Within DFT-r2SCAN, rhombohedral SrPd2Sn [R-3m] (remark: metallic, and in good metals electrons carry most of the heat) is found to have a K/G of 2.29, a speed of longitudinal sound waves of 3.65 km s⁻¹, a shear sound velocity of 1.92 km s⁻¹, a Debye sound velocity v_D of 2.15 km s⁻¹, a T_Debye of 221 K and a minimum lattice thermal conductivity κ_min of 0.50 W m-1 K-1. hexagonal Mg5Pd2 [P63/mmc] was studied in DFT-r2SCAN (remark: metallic, and in good metals electrons carry most of the heat), where its K/G equals 2.48, its speed of longitudinal sound waves equals 4.96 km s⁻¹, its shear sound velocity equals 2.54 km s⁻¹, its Debye sound velocity v_D equals 2.85 km s⁻¹, its T_Debye equals 318 K and its minimum lattice thermal conductivity κ_min equals 0.79 W m-1 K-1. Within DFT-r2SCAN, CeNi4B [P6/mmm] (remark: metallic, and in good metals electrons carry most of the heat) is found to have a K/G of 2.17, a speed of longitudinal sound waves of 5.61 km s⁻¹, a shear sound velocity of 3.00 km s⁻¹, a Debye sound velocity v_D of 3.35 km s⁻¹, a T_Debye of 431 K and a minimum lattice thermal conductivity κ_min of 1.2 W m-1 K-1. Within DFT-r2SCAN, orthorhombic PdPt5 [Cmmm] (remark: metallic, and in good metals electrons carry most of the heat) is found to have a K/G of 4.75, a speed of longitudinal sound waves of 4.05 km s⁻¹, a shear sound velocity of 1.64 km s⁻¹, a Debye sound velocity v_D of 1.86 km s⁻¹, a T_Debye of 222 K and a minimum lattice thermal conductivity κ_min of 0.66 W m-1 K-1. Within DFT-r2SCAN, tetragonal Ti3Fe2Pd [P4/mmm] (remark: metallic, and in good metals electrons carry most of the heat) is found to have a K/G of 2.38, a speed of longitudinal sound waves of 5.57 km s⁻¹, a shear sound velocity of 2.89 km s⁻¹, a Debye sound velocity v_D of 3.23 km s⁻¹, a T_Debye of 398 K and a minimum lattice thermal conductivity κ_min of 1.1 W m-1 K-1. monoclinic Na2PdF4 [P21/c] was studied in DFT-r2SCAN, where its K/G equals 2.53, its speed of longitudinal sound waves equals 4.10 km s⁻¹, its shear sound velocity equals 2.08 km s⁻¹, its Debye sound velocity v_D equals 2.34 km s⁻¹, its T_Debye equals 293 K and its minimum lattice thermal conductivity κ_min equals 0.81 W m-1 K-1. K3FeSe3 [P21/c] was studied in r2SCAN+rVV10, where its K/G equals 2.23, its speed of longitudinal sound waves equals 3.16 km s⁻¹, its shear sound velocity equals 1.67 km s⁻¹, its Debye sound velocity v_D equals 1.87 km s⁻¹, its T_Debye equals 180 K and its minimum lattice thermal conductivity κ_min equals 0.38 W m-1 K-1. Within DFT-r2SCAN, Ta3FeAl2C [Fd-3m] (remark: metallic, and in good metals electrons carry most of the heat) is found to have a K/G of 1.31, a speed of longitudinal sound waves of 6.08 km s⁻¹, a shear sound velocity of 3.74 km s⁻¹, a Debye sound velocity v_D of 4.13 km s⁻¹, a T_Debye of 512 K and a minimum lattice thermal conductivity κ_min of 1.3 W m-1 K-1. Within r2SCAN+U, monoclinic Cs2U3(HPO3)4(PO4)2 [C2/m] is found to have a K/G of 2.37, a speed of longitudinal sound waves of 3.38 km s⁻¹, a shear sound velocity of 1.75 km s⁻¹, a Debye sound velocity v_D of 1.96 km s⁻¹, a T_Debye of 233 K and a minimum lattice thermal conductivity κ_min of 0.61 W m-1 K-1. Within DFT-r2SCAN, cubic CaLaCuIn [F-43m] (remark: metallic, and in good metals electrons carry most of the heat) is found to have a K/G of 2.48, a speed of longitudinal sound waves of 3.64 km s⁻¹, a shear sound velocity of 1.86 km s⁻¹, a Debye sound velocity v_D of 2.09 km s⁻¹, a T_Debye of 207 K and a minimum lattice thermal conductivity κ_min of 0.46 W m-1 K-1. Within DFT-r2SCAN, monoclinic EuBS3O12 [C2/c] is found to have a K/G of 1.62, a speed of longitudinal sound waves of 5.16 km s⁻¹, a shear sound velocity of 3.00 km s⁻¹, a Debye sound velocity v_D of 3.33 km s⁻¹, a T_Debye of 423 K and a minimum lattice thermal conductivity κ_min of 1.1 W m-1 K-1. Within DFT-r2SCAN, cubic BaZrO3 [Pm-3m] is found to have a K/G of 1.63, a speed of longitudinal sound waves of 6.94 km s⁻¹, a shear sound velocity of 4.04 km s⁻¹, a Debye sound velocity v_D of 4.48 km s⁻¹, a T_Debye of 542 K and a minimum lattice thermal conductivity κ_min of 1.4 W m-1 K-1. In experiments on it, the Debye temperature is 544 K (from elastic constants, ultrasonic pulse echo). La3Y5O12 [P1] was studied in DFT-r2SCAN, where its K/G equals 2.51, its speed of longitudinal sound waves equals 6.17 km s⁻¹, its shear sound velocity equals 3.14 km s⁻¹, its Debye sound velocity v_D equals 3.52 km s⁻¹, its T_Debye equals 415 K and its minimum lattice thermal conductivity κ_min equals 1.1 W m-1 K-1. hexagonal FePt2 [P-62m] was studied in DFT-r2SCAN (remark: metallic, and in good metals electrons carry most of the heat), where its K/G equals 2.86, its speed of longitudinal sound waves equals 4.46 km s⁻¹, its shear sound velocity equals 2.18 km s⁻¹, its Debye sound velocity v_D equals 2.45 km s⁻¹, its T_Debye equals 299 K and its minimum lattice thermal conductivity κ_min equals 0.83 W m-1 K-1. gamma-CuMoO4 was studied in DFT-r2SCAN, where its K/G equals 2.36, its speed of longitudinal sound waves equals 5.47 km s⁻¹, its shear sound velocity equals 2.84 km s⁻¹, its Debye sound velocity v_D equals 3.18 km s⁻¹, its T_Debye equals 406 K and its minimum lattice thermal conductivity κ_min equals 1.1 W m-1 K-1. Within r2SCAN+U, NiMn2Ti3(PO4)6 [R3] is found to have a K/G of 2.19, a speed of longitudinal sound waves of 8.01 km s⁻¹, a shear sound velocity of 4.26 km s⁻¹, a Debye sound velocity v_D of 4.76 km s⁻¹, a T_Debye of 614 K and a minimum lattice thermal conductivity κ_min of 1.7 W m-1 K-1. Within DFT-r2SCAN, cubic Sr2HfIrO6 [Fm-3m] (remark: metallic, and in good metals electrons carry most of the heat) is found to have a K/G of 2.15, a speed of longitudinal sound waves of 6.13 km s⁻¹, a shear sound velocity of 3.29 km s⁻¹, a Debye sound velocity v_D of 3.67 km s⁻¹, a T_Debye of 464 K and a minimum lattice thermal conductivity κ_min of 1.3 W m-1 K-1. hexagonal Mg3CuAg2In3 [P-62m] was studied in DFT-r2SCAN (remark: metallic, and in good metals electrons carry most of the heat), where its K/G equals 2.36, its speed of longitudinal sound waves equals 3.99 km s⁻¹, its shear sound velocity equals 2.08 km s⁻¹, its Debye sound velocity v_D equals 2.32 km s⁻¹, its T_Debye equals 257 K and its minimum lattice thermal conductivity κ_min equals 0.63 W m-1 K-1. Hf3TaC2As2 [P3m1] was studied in DFT-r2SCAN (remark: metallic, and in good metals electrons carry most of the heat), where its K/G equals 1.58, its speed of longitudinal sound waves equals 5.44 km s⁻¹, its shear sound velocity equals 3.19 km s⁻¹, its Debye sound velocity v_D equals 3.54 km s⁻¹, its T_Debye equals 424 K and its minimum lattice thermal conductivity κ_min equals 1.1 W m-1 K-1. Within DFT-r2SCAN, rhombohedral LaScAu4In2 [R-3m] (remark: metallic, and in good metals electrons carry most of the heat) is found to have a K/G of 3.92, a speed of longitudinal sound waves of 3.23 km s⁻¹, a shear sound velocity of 1.41 km s⁻¹, a Debye sound velocity v_D of 1.59 km s⁻¹, a T_Debye of 170 K and a minimum lattice thermal conductivity κ_min of 0.44 W m-1 K-1. monoclinic Rb2(H3PO4)(SeO4) [Pc] was studied in DFT-r2SCAN, where its K/G equals 2.38, its speed of longitudinal sound waves equals 3.40 km s⁻¹, its shear sound velocity equals 1.76 km s⁻¹, its Debye sound velocity v_D equals 1.97 km s⁻¹, its T_Debye equals 240 K and its minimum lattice thermal conductivity κ_min equals 0.65 W m-1 K-1. tetragonal Nb2MnIn [P4/mmm] was studied in DFT-r2SCAN (remark: metallic, and in good metals electrons carry most of the heat), where its K/G equals 2.23, its speed of longitudinal sound waves equals 5.14 km s⁻¹, its shear sound velocity equals 2.72 km s⁻¹, its Debye sound velocity v_D equals 3.04 km s⁻¹, its T_Debye equals 345 K and its minimum lattice thermal conductivity κ_min equals 0.86 W m-1 K-1. Within DFT-r2SCAN, cubic CrMnIrSi [F-43m] (remark: metallic, and in good metals electrons carry most of the heat) is found to have a K/G of 2.06, a speed of longitudinal sound waves of 5.58 km s⁻¹, a shear sound velocity of 3.03 km s⁻¹, a Debye sound velocity v_D of 3.38 km s⁻¹, a T_Debye of 430 K and a minimum lattice thermal conductivity κ_min of 1.2 W m-1 K-1. Within DFT-r2SCAN, tetragonal Co2PdPtSi2 [P4mm] (remark: metallic, and in good metals electrons carry most of the heat) is found to have a K/G of 3.39, a speed of longitudinal sound waves of 5.29 km s⁻¹, a shear sound velocity of 2.44 km s⁻¹, a Debye sound velocity v_D of 2.74 km s⁻¹, a T_Debye of 352 K and a minimum lattice thermal conductivity κ_min of 1.0 W m-1 K-1. triclinic Co2MnO6 [P-1] was studied in r2SCAN+U+rVV10, where its K/G equals 1.69, its speed of longitudinal sound waves equals 5.41 km s⁻¹, its shear sound velocity equals 3.11 km s⁻¹, its Debye sound velocity v_D equals 3.45 km s⁻¹, its T_Debye equals 476 K and its minimum lattice thermal conductivity κ_min equals 1.4 W m-1 K-1. tetragonal Ba5Zn4In [P4/mmm] was studied in DFT-r2SCAN (remark: metallic, and in good metals electrons carry most of the heat), where its K/G equals 1.48, its speed of longitudinal sound waves equals 2.96 km s⁻¹, its shear sound velocity equals 1.77 km s⁻¹, its Debye sound velocity v_D equals 1.96 km s⁻¹, its T_Debye equals 178 K and its minimum lattice thermal conductivity κ_min equals 0.34 W m-1 K-1. monoclinic K4In2Si8O21 [P21/c] was studied in DFT-r2SCAN, where its K/G equals 1.56, its speed of longitudinal sound waves equals 5.67 km s⁻¹, its shear sound velocity equals 3.33 km s⁻¹, its Debye sound velocity v_D equals 3.69 km s⁻¹, its T_Debye equals 450 K and its minimum lattice thermal conductivity κ_min equals 1.2 W m-1 K-1. Within DFT-r2SCAN, monoclinic ZnPdF4 [C2/c] is found to have a K/G of 2.87, a speed of longitudinal sound waves of 5.02 km s⁻¹, a shear sound velocity of 2.45 km s⁻¹, a Debye sound velocity v_D of 2.75 km s⁻¹, a T_Debye of 354 K and a minimum lattice thermal conductivity κ_min of 1.0 W m-1 K-1. cubic SrF2 [Fm-3m] was studied in DFT-r2SCAN, where its K/G equals 2.09, its speed of longitudinal sound waves equals 5.32 km s⁻¹, its shear sound velocity equals 2.88 km s⁻¹, its Debye sound velocity v_D equals 3.21 km s⁻¹, its T_Debye equals 378 K and its minimum lattice thermal conductivity κ_min equals 0.96 W m-1 K-1. In experiments on it, the longitudinal speed of sound is 5.228 km/s (260 K, Hill average of single-crystal elastic constants), the transverse speed of sound is 2.92 km/s (fluorite) and the Debye temperature is 378 K (cubic, single crystal). orthorhombic Y3GaO6 [Cmc21] was studied in DFT-r2SCAN, where its K/G equals 2.20, its speed of longitudinal sound waves equals 6.67 km s⁻¹, its shear sound velocity equals 3.55 km s⁻¹, its Debye sound velocity v_D equals 3.96 km s⁻¹, its T_Debye equals 499 K and its minimum lattice thermal conductivity κ_min equals 1.4 W m-1 K-1. Within DFT-r2SCAN, Dy(HCO2)3 [R3m] is found to have a K/G of 2.42, a speed of longitudinal sound waves of 6.02 km s⁻¹, a shear sound velocity of 3.11 km s⁻¹, a Debye sound velocity v_D of 3.48 km s⁻¹, a T_Debye of 492 K and a minimum lattice thermal conductivity κ_min of 1.5 W m-1 K-1. orthorhombic HfZr2FeRh2Al3 [Amm2] was studied in DFT-r2SCAN (remark: metallic, and in good metals electrons carry most of the heat), where its K/G equals 2.60, its speed of longitudinal sound waves equals 5.32 km s⁻¹, its shear sound velocity equals 2.69 km s⁻¹, its Debye sound velocity v_D equals 3.01 km s⁻¹, its T_Debye equals 351 K and its minimum lattice thermal conductivity κ_min equals 0.91 W m-1 K-1.